Simulation summary

full-Heusler TaFe₂Al (Fm3̄m) was studied in mBEEF, where its calculated band gap equals 1.01 eV.
Within r²SCAN with spin–orbit coupling, ordered Mg₀.₅Hg₀.₅Te (Pmn2₁) is found to have a valence spin splitting of 0.00 meV, a valence spin splitting coefficient α of 0.24 eV Å, a conduction spin splitting of 0.00 meV and a conduction spin splitting coefficient α of 0.35 eV Å.
the Pd₅AgP(101) surface (P4/mmm) (a half-occupied layer of Pd termination above Pd and Pd) was studied in r2SCAN, where its surface energy equals 1.43 J/m2.
Within r²SCAN+rVV10, R-3c Al2O3(01-12) on Pnma TcP3(100) is found to have a work of separation of 0.764 J/m², a shortest distance across of 1.72 Å and an interface dipole of -1.36 eV.
C₁₃H₁₉N₅O₃ (P1̄) was studied in r²SCAN+rVV10, where its energy above hull equals 154 meV/atom, its cohesive energy equals 4.68 eV/atom and its density equals 1.39 g/cm³.
Within r²SCAN+rVV10, LiInAlBr5 (C2/c) is found to have a mean Bader basin volume (Li) of 4.1 Å³, a mean Bader basin volume (In) of 31.4 Å³, a mean Bader basin volume (Al) of 5.4 Å³ and a mean Bader basin volume (Br) of 40.6 Å³.
Within r2SCAN, Ru₅CuSi₄ (P4/mmm) is found to have a states at the Fermi level per eV per atom of its element (Ru 4d) of 0.86, a states at the Fermi level per eV per atom of its element (Cu 3d) of 0.64 and a states at the Fermi level per eV per atom of its element (Si 3p) of 0.092.
Within PBEsol+D3(BJ), NaAlTe₂ (P4̄m2) is found to have an electron effective mass of 0.18 m_e.
V₂CoPd₉ (P4/mmm) was studied in PET-OMat-S (machine-learned potential), where its lowest optical phonon at the zone centre (negative if imaginary) equals 77.76 cm⁻¹.
Heusler TiFe2Sn (Fm-3m) was studied in PET-OMat-S (machine-learned potential) (remark: without LO-TO splitting), where its highest zone-center phonon equals 254 cm-1.
Within HSE06, FrK₂F₃ (P3̄m1) is found to have a calculated smallest direct gap of 7.159 eV, a shear modulus (Hill average) of 14.27 GPa, a Young's modulus (Hill average) of 36.35 GPa, an elastic constant C11 of 45.44 GPa, an elastic constant C12 of 17.21 GPa and an elastic constant C13 of 18.54 GPa.
Within r2SCAN, CaEuPd₄Tl₂ (P6̄m2) is found to have a states at Fermi level with spin-orbit coupling of 0.68 per eV per atom.
Within r2SCAN, ScWB₃ (Cmcm) is found to have a plasma frequency of 3.49 eV, a rms Fermi velocity of 5.31 ×10⁵ m/s, a resistivity times mean free path of 22.6 ×10⁻¹⁶ Ω m², a lowest plasma frequency of 3.02 eV, a highest plasma frequency of 3.79 eV and a resistivity times mean free path along best axis of 19.5 ×10⁻¹⁶ Ω m².
Within r²SCAN+rVV10, C₈H₁₄B₂F₈N₂ (P2₁/c) is found to have a hole mass (along b) of 17 m_e.
BaCaMnTe₃ (Pnma) was studied in r²SCAN+rVV10, where its formation energy equals -1.48 eV/atom.
RbLiTiS₃ (C2/c) was studied in r²SCAN shifted to the HSE06 gap, where its calculated onset above band gap equals 0.00 eV, its onset of direct absorption at 10 per μm equals 2.58 eV, its direct absorption at 589 nm equals 0.00 per μm and its efficiency of an ideal solar cell 0.5 μm thick by direct absorption equals 19.6 %.
Within r2SCAN, Zr2WO4(PO4)2 (Pbcn) is found to have a distance to the next valence band of 0.00 eV.
The (110) surface of Ta6SnSb (Pm-3) (ending in 2 Ta over 2 Ta and 2 Ta) was studied in r2SCAN, where its work function equals 3.57 eV.
Within PBEsol, Y₂SnAlC (P4/mmm) is found to have a volume of 19.7 Å³/atom.
Within r2SCAN, V₁₂CrGe₃ (Pmmm) is found to have a plasma frequency of 2.35 eV, a rms Fermi velocity of 1.80 ×10⁵ m/s, a resistivity times mean free path of 17.5 ×10⁻¹⁶ Ω m², a lowest plasma frequency of 2.29 eV, a highest plasma frequency of 2.44 eV and a resistivity times mean free path along best axis of 17.1 ×10⁻¹⁶ Ω m².
C14H12N2NiO2 (P21/c) was studied in r²SCAN+rVV10, where its distance to the next valence band equals 0.00 eV.
Pa₆NCl₁₅ (Im3̄m) was studied in r²SCAN+rVV10, where its energy above hull equals 106 meV/atom, its cohesive energy equals 5.04 eV/atom, its density equals 5.55 g/cm³ and its formation energy with spin-orbit coupling equals -2.055 eV/atom.
Within r2SCAN, Y₂NiCu₃Al₄ (P4̄m2) is found to have a mean Bader charge (Y) of 1.71 e, a mean Bader charge (Ni) of -1.77 e, a mean Bader charge (Cu) of -2.10 e and a mean Bader charge (Al) of 1.17 e.
Within r2SCAN, Sc₃PtAl₃Sn₂ (P6̄2m) is found to have an electrons per atom (filled shells, Sc 3d) of 1.9, a band centre from the Fermi level (filled shells, Sc 3d) of -2.23 eV, an electrons per atom (filled shells, Pt 5d) of 9.0, a band centre from the Fermi level (filled shells, Pt 5d) of -4.71 eV, an electrons per atom (filled shells, Al 3p) of 2.3 and a band centre from the Fermi level (filled shells, Al 3p) of -4.10 eV.
Rb₂SrPbCl₆ (P2₁/c) was studied in r²SCAN+rVV10, where its quadrupole coupling size (Sr) equals 5.31 MHz, its highest NQR line (Sr) equals 0.844 MHz, its field gradient Vzz (Pb) equals -2.32 ×10²¹ V/m² and its field gradient's asymmetry (Pb) equals 0.89.
Within r2SCAN, La₃Pd₁₂Sn (P4/mmm) is found to have a mean Bader charge (La) of 1.47 e, a mean Bader charge (Pd) of -0.44 e and a mean Bader charge (Sn) of 0.87 e.
non-crystalline 89SiO2-11TiO2 (mol%) was studied in r²SCAN+rVV10 (remark: a learned potential made the glass; this method failed its lab check; its conductivities tend to be low), where its Allen-Feldman thermal conductivity (600 K) equals 1.09 W/(m K).
HgAl₂S₄ (Fd3̄m) was studied in r2SCAN, where its strongest infrared line equals 329 cm-1, its strongest infrared line's intensity equals 2508 km/mol, its total infrared intensity equals 4206 km/mol and its highest polar longitudinal frequency equals 453 cm-1.
Within r²SCAN with spin–orbit coupling, holes in Mg3Se2S (Immm) is found to have a Seebeck coefficient at 600 K (doping 1e+18 per cm³) of 666 μV/K, a Seebeck coefficient at 600 K (doping 1e+19 per cm³) of 469 μV/K, a Seebeck coefficient at 600 K (doping 1e+20 per cm³) of 277 μV/K and a Seebeck coefficient at 600 K (doping 1e+21 per cm³) of 115 μV/K.
The Mo(Sc) defect in Sc₂AsS (R3̄m) (substitution level 1/14) was studied in OFR2, where its density of states within about 0.4 eV of the Fermi level equals 0.380 states/eV per atom.
In the lab, NaBiS2 (alloy, Fm-3m) shows a band gap of 1.4 eV (nanostructure, optical absorption). Within HSE06, NaBiS₂ (R3̄m) is found to have a calculated smallest direct gap of 2.400 eV.
Within r2SCAN, LaCu₃ (Pnma) is found to have an elastic constant (C11) of 109 GPa, an elastic constant (C12) of 71.2 GPa, an elastic constant (C13) of 73.7 GPa, an elastic constant (C22) of 132 GPa, an elastic constant (C23) of 67.1 GPa and an elastic constant (C33) of 110 GPa.